Calculated properties

formula & symmetry & case & method & remark & result & experiment \\
\hline
intermetallic ScHfRe3Al & P-3m1 & - & r²SCAN & - & bulk modulus 212 GPa & - \\
HfZrP2S2 & Imm2 & - & r²SCAN & - & elastic constant (C44) 73.1 GPa; elastic constant (C55) 84.7 GPa; elastic constant (C66) 64.3 GPa & - \\
TiAuZn & P63/mmc & - & r²SCAN & - & interband ε2 (3 eV) 9.3; interband ε2 (5 eV) 9.7 & - \\
ordered In0.75Ga0.25VO4 & C2 & - & MS2 & - & hole mass (harmonic mean over directions) 1.341 m_e & - \\
stannite CuZn2InS4 & I-42m & S vacancy, in the growth that favours it most & r²SCAN with HSE06 band edges & further charges may be stable & formation energy with Fermi level at valence band top (charge +2) 0.73 eV; formation energy with Fermi level at valence band top (charge +1) 1.32 eV; formation energy with Fermi level at valence band top (charge 0) 1.80 eV; formation energy with Fermi level at valence band top (charge -1) 4.13 eV; formation energy with Fermi level at valence band top (charge -2) 6.22 eV & - \\
Au(111) coating on B-type pentoxide-type Nb2O5(100) & - & - & r²SCAN+rVV10 with HSE06 band edges & - & electron barrier 0.46 eV & - \\
intermetallic ZrInZn2 & I-4m2 & - & MACE-MPA-0 (machine-learned potential) & - & bulk modulus 78 GPa & - \\
Ti6ON2 & P-31m & - & r²SCAN & - & volume 12 Å³/atom & - \\
SrBi7Cu7RuO8Se8 & Pm & - & HSE & - & computed band gap 0.6 eV & - \\
intermetallic YMg11Rh & C2/m & - & r²SCAN & - & mean Bader basin volume (Y) 22.0 Å³; mean Bader basin volume (Mg) 13.6 Å³; mean Bader basin volume (Rh) 75.8 Å³ & - \\
melt-quenched amorphous SiAlMgOx (Si:Al:Mg = 56:36:8) & - & - & r²SCAN+rVV10 & a learned potential made the glass & Cahill-Pohl minimum thermal conductivity at 300 K 1.2 W/(m K); Cahill-Pohl minimum thermal conductivity at high temperature 1.4 W/(m K); longitudinal speed of sound 6.46 km/s; transverse speed of sound 3.74 km/s & - \\
C8H10Br2 & C2/c & - & r²SCAN+rVV10 & - & nearest neighbours (C–H) 1.08 Å; nearest neighbours (C–C) 1.33 Å; nearest neighbours (C–Br) 1.94 Å & - \\
Ag2GeRuSiS5 & Cc & without spin polarization & r²SCAN+rVV10 & - & computed least direct gap 0.91 eV & - \\
ordered Cd0.25Zn0.75Se & P3m1 & - & GGA-PBEsol & - & lowest optical phonon at the zone centre (negative if imaginary) 33.45 cm⁻¹; mean lattice thermal conductivity at 300 K 6.203 W/(m K); lattice thermal conductivity across the c axis at 300 K 6.813 W/(m K); lattice thermal conductivity along the c axis at 300 K 4.981 W/(m K); mean lattice thermal conductivity at 300 K with a single isotope of each element 6.396 W/(m K) & - \\
MgSeO3 & Pnma & C on O's site, site 8d at 0.18 0.08 0.36, in the growth that favours it most & r²SCAN with HSE06 band edges & - & formation energy with Fermi level at valence band top (charge +3) 2.80 eV; formation energy with Fermi level at valence band top (charge +2) 4.15 eV; formation energy with Fermi level at valence band top (charge +1) 6.00 eV; formation energy with Fermi level at valence band top (charge -1) 10.98 eV; formation energy with Fermi level at valence band top (charge -2) 13.87 eV & - \\
LaCu4Zn8 & I4/mmm & - & r²SCAN & - & width of hyperbolic range 0.00 eV; mean interband ε2 from 800 to 2500 nm 54 & - \\
P63/mmc PtSn(10-11) on C2/c LaNbO4(22-1) & - & - & r²SCAN+rVV10 & - & shortest distance across 2.18 Å; interface dipole 0.75 eV & - \\
magnesium aluminum oxide MgAl2O4 & R3m & - & r²SCAN & - & mean Bader charge (Mg) 1.74 e; mean Bader charge (Al) 2.58 e; mean Bader charge (O) -1.73 e & - \\
Cu2ZnSiTe3S & Cm & Si vacancy & r²SCAN with HSE06 band edges & - & transition level above valence band (+2/+1) 0.25 eV; transition level below conduction band (+2/+1) 0.86 eV & - \\
calcium yttrium manganese oxide CaYMn2O6 & Pmc2_1 & - & r²SCAN+U & - & states at the Fermi level 0.15 per eV per atom & - \\
Cu3TiTe2Se2 & Cmm2 & - & r²SCAN & - & interband ε2 (3 eV) 6.4; interband ε2 (5 eV) 5.2 & - \\
strontium manganese oxide Sr4Mn3O10 & Cmce & - & r²SCAN+U & - & bulk modulus 116 GPa & - \\
ordered Mg0.75Cd0.25Te & P-43m & Cd-site Nd & r²SCAN+rVV10 with HSE06 band edges & further charges may be stable & emission width at 300 K (hole capture at charge 0) 0.25 eV & - \\
intermetallic LaCuGa4 & Cmcm & - & r²SCAN & - & absorption of a small sphere in water (400 to 700 nm) 13 μm²/μm³; absorption of a small sphere in water (700 to 1350 nm) 3.4 μm²/μm³ & - \\
Ag2ZnSiS4 & I-4 & -4.5% biaxial strain in the (001) plane, other dimensions held & HSE & - & computed smallest direct gap 3.287 eV; energy relative to the unstrained cell 43.95 meV/atom; mean in-plane stress, positive in tension -8.089 GPa & unstrained Ag2ZnSiS4 (monoclinic, Pc): band gap 3.28 eV (direct) \\
magnesium zirconium titanium nitride Mg3ZrTi2N6 & C2/m & - & r²SCAN & - & electron density of states mass 0.90 m_e; effective density of conduction states at 300 K 2.1e+19 per cm³; distance to the next conduction band 0.87 eV; hole mass 0.58 m_e; hole density of states mass 1.1 m_e; effective density of valence states at 300 K 2.9e+19 per cm³ & - \\
CaAgTeI & R-3m & - & DFT-LDA & - & volume 30 Å³/atom & - \\
intermetallic Fe4CuZn5 & P4/mmm & - & r²SCAN & - & field gradient Vzz (Cu) 1.44 ×10²¹ V/m²; field gradient's asymmetry (Cu) 0.00; quadrupole coupling size (Cu) 7.64 MHz; highest NQR line (Cu) 3.82 MHz & - \\
SnBi3 & Pmmn & - & r²SCAN+rVV10 & - & states at the Fermi level 0.42 per eV per atom & - \\
beta-TeO2 & Pbca & - & GW (G0W0 from r²SCAN) & - & computed band gap 4.4 eV & optical gap 3.7 eV (optical absorption) \\
VOF & C2 & - & HSE & - & computed band gap 2.2 eV & - \\
barium vanadium oxide BaV3O8 & C2/m & -1% (001) biaxial strain & PBEsol+DMFT & - & largest lasting moment of a d shell in the paramagnet 0.930 μB; largest instantaneous moment of a d shell 1.530 μB & - \\